Calculated properties

According to HSE06, Cd2SnGeAs4 [I-42m, tetragonal] has a calculated band gap of 0.00 eV.
At the DD-RSH-CAM with spin-orbit coupling level, SrPbGeO4 [P2_12_12_1, orthorhombic] shows a calculated band gap of 5.65 eV.
At the WC level, TiFe3Al2 [P4/mmm, tetragonal] shows a calculated band gap of 0.00 eV.
According to EV93, Ca8Bi3AsO2 [Amm2, orthorhombic] has a calculated band gap of 1.06 eV.
According to HSEsol, the (11-20) surface of KCaSbI6 [P312, trigonal] (15.7-Å-thick slab) has a calculated band gap of 2.98 eV.
According to HSE06, C6H11Cd2Cl5N2O3 [P-1, triclinic] has a calculated band gap of 5.57 eV.
At the r2SCAN+D3(BJ) level, Pd7Tl [Fm-3m, cubic] shows a calculated band gap of 0.00 eV.
At the r2SCAN level, CaPO3 [P2_1/c, monoclinic] shows a calculated band gap of 6.02 eV.
According to HSE06, LaCuTa2O7Cl [P4/mmm, tetragonal] has a calculated band gap of 2.80 eV.
According to HSE06, Zn6STe5 [P3m1] (-3% biaxial strain in the (10-10) plane) has a calculated band gap of 1.38 eV.
According to HSE06, K3Gd(BO3)2 [Pnnm, orthorhombic] has a calculated band gap of 4.81 eV.
At the WC level, Y2C electride (under biaxial strain of -0.75% in the (10-10) plane) shows a calculated band gap of 0.00 eV. Measurements on unstrained Y2C (R-3m) find a band gap of 0 eV (metallic, no gap).
According to HSE06, MoP2 [Cmc21] has a calculated band gap of 0.00 eV. As measured, it has a band gap of 0 eV (orthorhombic Cmc21, metallic, no gap).
At the r2SCAN+rVV10 level, C13H18O6 [C2, monoclinic] shows a calculated band gap of 3.73 eV.
At the evGW0@r2SCAN level, LiZrPdGa [I-4m2, tetragonal] shows a calculated band gap of 1.21 eV.
According to PBEsol, Pr2O2Te [P-3m1, trigonal] has a calculated band gap of 0.00 eV. As measured, Pr2O2Te (I4/mmm) has an optical gap of 2.6 eV (roughly, at an unstated temperature, from a diffuse-reflectance Tauc plot, on a powder).
At the HSE06 level, Rb3Np3ZrS8 [R-3m, rhombohedral] shows a calculated band gap of 0.95 eV.
At the r2SCAN level, Ti8Al3Ga3 [C2/m, monoclinic] shows a calculated band gap of 0.00 eV.
At the HSE06 level, FeV4S8 [P63/mmc] shows a calculated band gap of 0.82 eV.
According to r2SCAN, Ti2LiAl3 [Cmmm, orthorhombic] (at the lattice parameters of Ti2ZnAl3) has a calculated band gap of 0.00 eV.
According to HSE06+D3(BJ), MgGa2Te4 [R-3m, rhombohedral] has a calculated band gap of 0.78 eV.
According to HSE06, Li2Cu3(SeO3)2(SeO4)2 [C2/c, monoclinic] has a calculated band gap of 4.16 eV.
According to r2SCAN+rVV10, NaSnP [P6_3mc, hexagonal] has a calculated band gap of 0.84 eV. In the lab, it shows an optical gap of 0.95 eV (from a Tauc plot for an indirect gap, at an unstated temperature, by diffuse reflectance).
At the SCAN level, the (111) surface of Mg2RuH6 [Fm-3m, cubic] (11.4-Å-thick slab) shows a calculated band gap of 3.60 eV.
According to HSE06, In2C4As2N2H16S7 [C2/c, monoclinic] has a calculated band gap of 3.74 eV.
At the r2SCAN+rVV10 level, WTa2Se6 [P-6m2, hexagonal] shows a calculated band gap of 0.00 eV.
According to HSE03, the (11-20) surface of Pt3Ni [R-3m] (4.1 Å film) has a calculated band gap of 0.00 eV.
According to r2SCAN+U, LaFe2SnO6 [P1, triclinic] has a calculated band gap of 1.27 eV.
At the HSE06 level, the (100) surface of GdVO3 [Pnma] (11.2 Å film) (remark: not the ground state; doubtful) shows a calculated band gap of 2.08 eV.
According to HSE06, Fe2RhIr3 [Cmcm] has a calculated band gap of 0.00 eV.
At the HSE06 level, K3MoF8 [C2/c, monoclinic] shows a calculated band gap of 3.74 eV.
At the rev-vdW-DF2 level, Pb5SnS5Te [P3m1, trigonal] (remark: doubtful: the gap is so narrow that the bands may be crossed or inverted) shows a calculated band gap of 0.03 eV.